{"formula": "CoNpF6", "sg": "C2/m", "xc": "r2SCAN+U", "nearest-neighbour Co–F distance [Å]": 2.03, "nearest-neighbour Np–F distance [Å]": 2.17}
{"formula": "V2Ni3Pt4", "sg": "C2/m, #12", "xc": "DFT-r2SCAN", "absorption cross section per unit volume of a small sphere in water from 400 to 700 nm [μm²/μm³]": 7.2, "absorption cross section per unit volume of a small sphere in water from 700 to 1350 nm [μm²/μm³]": 2.4}
{"formula": "Ba2Mg2PbGe", "sg": "Imma, #74", "xc": "DFT-r2SCAN", "mass per unit volume [g/cm3]": 5.285, "average nearest-neighbor distance [Å]": 3.123, "unit-cell parameter a [Å]": 6.836, "lattice parameter b [Å]": 6.864, "lattice parameter c [Å]": 16.15, "average distance from Pb to its 4 nearest neighbors [Å]": 3.037}
{"formula": "Mn3(P2O7)2", "sg": "P-1, #2", "xc": "r2SCAN+U", "Curie–Weiss θ [K]": 303}
{"formula": "CsSmSiS4", "sg": "P212121, #19", "xc": "r2SCAN+rVV10", "remark": "4f levels left out", "calculated band gap Eg [eV]": 3.16}
{"formula": "La3Pt4Ga2", "sg": "C2/m", "xc": "DFT-r2SCAN", "nearest-neighbour Pt–Ga distance [Å]": 2.53, "nearest-neighbour La–Pt distance [Å]": 3.01}
{"formula": "Sr2NiMoO6", "sg": "I4/m", "case": "at 300 K", "xc": "r2SCAN+U", "heat-carrier mean free path (median) [nm]": 2.8, "median velocity of the phonons responsible for heat conduction [km/s]": 2.4, "median lifetime of heat-carrying phonons [ps]": 1.4}
{"formula": "NbW4Mo5", "sg": "P4/mmm", "xc": "DFT-HSE06", "remark": "doubtful", "density of states N(E) averaged over approximately EF ± 0.2 eV [states/eV per atom]": 0.494}
{"formula": "Ba3Ta2CrO9", "sg": "P-3m1, #164", "case": "+2% uniaxial strain along [0001]", "xc": "MACE-MPA-0 (machine-learned potential)", "strain energy [meV per atom]": 2.435, "uniaxial normal stress (compression negative) [GPa]": 2.785}
{"formula": "Sc2UO6", "sg": "P42/mnm, #136", "xc": "DFT-r2SCAN", "principal EFG component Vzz at the Sc site [×10²¹ V/m²]": -2.51, "ηQ(Sc)": 0.67, "Sc quadrupolar coupling constant CQ (absolute value) [MHz]": 13.3, "highest Sc NQR frequency [MHz]": 2.72, "principal EFG component Vzz at the U site [×10²¹ V/m²]": 53.4, "ηQ(U)": 0.64}
{"formula": "AlCr5S8", "sg": "F-43m, #216", "xc": "DFT-r2SCAN", "⟨V_Bader⟩(Al) [Å^3]": 5.7, "⟨V_Bader⟩(Cr) [Å^3]": 10.8, "⟨V_Bader⟩(S) [Å^3]": 24.3}
{"formula": "Y2NiPtGa4Al8", "sg": "I4/mmm, #139", "xc": "SevenNet-l3i5 (machine-learned potential)", "remark": "without LO-TO splitting", "ω_max(Γ) [cm⁻¹]": 350}
{"formula": "Cu2Mn3O8", "sg": "C2/m", "case": "neutral O vacancy", "xc": "DFT-r2SCAN", "change in total cell magnetization due to one vacancy [μB]": 0.00}
{"formula": "CuGa3P2Se2", "sg": "P-4m2", "xc": "r2SCAN+rVV10", "volume per atom [Å3/atom]": 20.8}
{"formula": "SnO (tin monoxide)", "sg": "Pca21, #29", "case": "+3% uniaxial strain along [100]", "xc": "rev-vdW-DF2", "volume per atom [Å3/atom]": 20.0, "experimental value": "unstrained SnO (P4/nmm): volume 18.13 Å³/atom (296 K, diffraction)"}
{"formula": "KCaAsI6", "sg": "P312, #149", "xc": "r2SCAN+rVV10", "effective mass of electrons in the (001) plane [m0]": 1.8, "effective electron mass in the c direction [m0]": 0.88}
{"formula": "Th6Mn23", "sg": "Fm-3m, #225", "xc": "DFT-r2SCAN", "electronic density of states N(EF) with SO coupling [per eV per atom]": 0.57}
{"formula": "Sn2SiGe5", "sg": "Cm, #8", "case": "+2% biaxial strain in the (001) plane", "xc": "DFT-PBEsol", "calculated band gap Eg [eV]": 0.00}
{"formula": "InAl2Sb3", "sg": "Cc", "case": "Sb on In's site", "xc": "r2SCAN+rVV10 with HSE06 band edges", "remark": "further charges may be stable", "E(+2/+1) - E_VBM [eV]": 0.36, "E_CBM - E(+2/+1) [eV]": 1.25, "E(+1/0) - E_VBM [eV]": 0.75, "E_CBM - E(+1/0) [eV]": 0.87}
{"formula": "K3YAc2O6", "sg": "C2/m, #12", "xc": "DFT-r2SCAN", "mh* (4° from a) [m0]": 2.2, "b-axis hole mass mh,b [m0]": 2.8, "m* of holes at 4° from the normal to (001) [m0]": 23}
{"formula": "BaMgPt2Si2", "sg": "P-3m1, #164", "xc": "DFT-r2SCAN", "Ba 5p orbital occupancy per atom": 6.0, "barium 5p band centre (filled states only, Fermi level at zero) [eV]": -13.61, "Pt 5d orbital occupancy per atom": 9.1, "platinum 5d band centre (filled states only, Fermi level at zero) [eV]": -3.87, "Si 3p orbital occupancy per atom": 3.3, "silicon 3p band centre (filled states only, Fermi level at zero) [eV]": -3.48}
{"formula": "glassy Ba0.1Te0.9O1.9", "xc": "r2SCAN+rVV10", "remark": "a learned potential made the glass", "clamped-ion relative permittivity": 4.43, "total static dielectric constant": 27.4}
{"formula": "Cs3In2Br9", "sg": "P63/mmc", "case": "(10-10) surface, ending in half a plane of Cs over Br", "xc": "r2SCAN+rVV10", "shift of the outer Cs atoms toward the vacuum, relative to the slab midplane [Å]": -0.25}
{"formula": "K3NaNp2Se6", "sg": "C2/m, #12", "xc": "r2SCAN+rVV10", "volume per atom [Å3/atom]": 29.3}
{"formula": "SrPdCuSb2", "sg": "P4/nmm, #129", "xc": "DFT-r2SCAN", "imaginary dielectric function ε2 (interband only) at 3 eV": 12, "imaginary dielectric function ε2 (interband only) at 5 eV": 8.0}
{"formula": "MnGe(SO4)3", "sg": "R3c, #161", "xc": "r2SCAN+U", "magnetic moment [μB per atom]": 0.00}
{"formula": "Sc2Ir3Ga", "sg": "P-3m1, #164", "xc": "DFT-r2SCAN", "real permittivity ε′ at 633 nm": -3.8, "imaginary part of the dielectric function at 633 nm": 19}
{"formula": "CoAu3In3Sn", "sg": "Pmm2", "case": "no spin", "xc": "optPBE-vdW", "density of states N(E) averaged over approximately EF ± 0.4 eV [states/eV per atom]": 0.580}
{"formula": "Fm-3m Mg2Sn(111)/I4/mmm Pr2O2Te(101) stack", "xc": "r2SCAN+rVV10 with HSE06 band edges", "remark": "4f levels left out", "valence band offset ΔEv (positive if lower in Pr2O2Te) [eV]": 1.92, "conduction band offset ΔEc (positive if lower in Pr2O2Te) [eV]": -0.29}
{"formula": "LuPtAl", "sg": "Pnma, #62", "xc": "DFT-HSE06", "calculated band gap Eg [eV]": 0.00}
{"formula": "ilmenite-type sodium bismuthate", "case": "on the r2SCAN structure", "xc": "G0W0 from PBE", "calculated band gap Eg [eV]": 2.77, "experimental value": "band gap 2.6 eV"}
{"formula": "Ag2PSe3", "sg": "P212121", "case": "interstitial H", "xc": "r2SCAN with HSE06 band edges", "remark": "further charges may be stable", "E(+1/-1) - E_VBM [eV]": 0.84, "E_CBM - E(+1/-1) [eV]": 1.03}